Electron affinity
- cadmium (Cd): no stable anion
- thorium (Th): 59 kJ/mol
- europium (Eu): 11 kJ/mol
- selenium (Se): 195 kJ/mol
- oxygen (O): 141 kJ/mol
- germanium (Ge): 119 kJ/mol
- osmium (Os): 104 kJ/mol
- titanium (Ti): 7.3 kJ/mol
- carbon (C): 122 kJ/mol
- astatine (At): 233 kJ/mol